Simulation summary

1. body-centered cubic K: DFT-LDA density of states within about 0.2 eV of the Fermi level 0.668 states/eV per atom, mean Fermi velocity 8.568 10⁵ m/s, Drude plasma energy (mean over directions) 4.695 eV, resistivity times mean free path, ρλ (mean over directions) 19.16 10⁻¹⁶ Ω m² [measured: plasma energy = 3.94 eV (from optical plasma edge, core polarisation neglected)]
2. PtNi3Si4 (Pm), biaxial ε_∥ = +0.5%, (001) plane: LAK computed band gap 0.00 eV
3. CuNiF4 (Cmmm): r2SCAN+U computed band gap 0.74 eV
4. Fe2O3 (Pnma): GGA-PBE formation energy -1.25 eV per atom [measured: Fe2O3 (trigonal, R-3c): formation enthalpy = -824 kJ/mol]
5. TiVPd2Ga2 (P6_3/mmc): r²SCAN formation energy -0.54 eV per atom
6. PrWN3 (R3c): r²SCAN (remark: 4f moments left out) net magnetic moment 0.00 μB per atom
7. AgAl (I4_1/amd): PET-OMAD-S (machine-learned potential) elastic constant C44 13.53 GPa, Poisson's ratio (Hill average) 0.403, longitudinal speed of sound in a polycrystal 4.261 km/s, transverse speed of sound in a polycrystal 1.715 km/s, elastic Debye temperature 228.9 K
8. Cs2PtI6 (Fm-3m): GGA-PBEsol volume 39.9 Å³ per atom [measured: volume = 40.73 Å³/atom (diffraction)]
9. ZrW2 (Fd-3m), biaxial ε_∥ = +1%, (110) plane: GGA-PBEsol density 13.86 g/cm³, mean distance to the nearest neighbour 2.826 Å, shortest distance from W to its first shell of neighbours 2.655 Å, longest distance from W to its first shell of neighbours 2.706 Å, strain normal to the (110) plane -0.916 % [measured: unstrained ZrW2 (Cu2Mg type, Fd-3m): density = 14.31 g/cm³]
10. Cd2P2Se6 (R-3): r2SCAN+rVV10 formation energy -0.41 eV per atom
11. Li2VBr4 (Cmmm): r2SCAN+U+rVV10 computed band gap 3.17 eV
12. TiAg3 (P4/mmm): EAM (force field) (remark: without LO-TO splitting) highest zone-center phonon frequency 224 cm⁻¹
13. SrCaMn2O6 (Pmn2_1): GGA-PBEsol volume 10.4 Å³ per atom
14. Au2Al2Se3Te (C2): GGA-PBE (remark: doubtful) hole mass (harmonic mean over directions) 0.383 m_e
15. zinc-blende SiGe (F-43m), -0.5% biaxial strain in the (001) plane: GGA-PBEsol mean electron effective mass 0.26 electron masses
16. TaNb2WS8 (Cm): r2SCAN+rVV10 volume 19.2 Å³ per atom
17. Ta4PdS2 (I4/mmm): r2SCAN+rVV10 formation energy -0.47 eV per atom
18. Cu2O (Pn-3m): PBE+D3 lowest optical phonon at the zone centre (negative if imaginary) 55.14 cm⁻¹
19. YCu (Pm-3m): GGA-PBE density of states within about 0.4 eV of the Fermi level 0.717 states/eV per atom, shear modulus (Hill average) 36.12 GPa, Young's modulus (Hill average) 92.91 GPa, elastic constant C11 118.5 GPa, elastic constant C12 49.38 GPa, elastic constant C44 37.18 GPa [measured: C11 = 116 GPa, C12 = 48.4 GPa (300 K, experiment quoted from Morris et al. 2004), C44 = 32.3 GPa (300 K, experiment quoted from Morris et al. 2004)]
20. wurtzite ZnTe (P6_3mc), external pressure of 1.5 GPa: GGA-PBEsol elastic constant C13 33.46 GPa, elastic constant C33 108.2 GPa, elastic constant C44 19.16 GPa, Poisson's ratio (Hill average) 0.316, longitudinal speed of sound in a polycrystal 3.875 km/s, transverse speed of sound in a polycrystal 2.008 km/s [measured: ZnTe (F-43m) at ambient pressure: Poisson's ratio = 0.3 (isotropic average of measured elastic constants), longitudinal speed of sound = 3.8 km/s (298 K)]
21. WC-type MoP, external pressure of 16 GPa: r²SCAN density of states within about 0.2 eV of the Fermi level 0.327 states/eV per atom, mean Fermi velocity 7.105 10⁵ m/s, Drude plasma energy (mean over directions) 5.864 eV, Drude plasma energy (in the basal plane) 5.528 eV, Drude plasma energy (along c) 6.485 eV, resistivity times mean free path, ρλ (mean over directions) 10.98 10⁻¹⁶ Ω m²
22. AlP3O9 (P-6c2): DD-r2SCANH excess of the least direct gap over the band gap by DD-r2SCANH 0.28 eV
23. InSeI (R3m): r2SCAN+rVV10 exfoliation energy 15.0 meV/Å²
24. PtHg2 (P4/mmm): GGA-PBEsol bulk modulus 106 GPa
25. KB3H8 (Cmcm): r²SCAN density 1.14 g/cm³, energy above competing phases 56 meV/atom, cohesive energy 3.43 eV/atom
26. BaMnF4 (Cmc2_1), double counting: following, kelvin: 600: PBEsol+DMFT at 600 K magnetic ions' share of the states at the poorer edge of the gap by DMFT, taken as 0 if there is no gap or a wide band sets it 0.0 %, mean lasting moment of the Mn atoms by DMFT 4.9 μB
27. zinc blende CdSe: r²SCAN volume 28.9 Å³ per atom [measured: CdSe (P63mc): volume = 28.05 Å³/atom (diffraction)]
28. Ba2YAgO5 (P4/mmm): G₀W₀@r2SCAN, before the exciton computed band gap by G0W0, before the exciton 2.96 eV
29. ZrMnFePd5 (I4mm): r²SCAN (remark: the magnetic order is undecided) net magnetic moment 0.09 μB per atom
30. Ca2(PO4)I (P2_1/c): r²SCAN volume 17.9 Å³ per atom
31. fluorite-type LaH2, under biaxial strain of +1% in the (001) plane, other dimensions fixed: GGA-PBE lowest optical phonon at the zone centre (negative if imaginary) 777.4 cm⁻¹
32. Gd4BiO4Br (P4_2/mmc): r2SCAN+rVV10 volume 19.6 Å³ per atom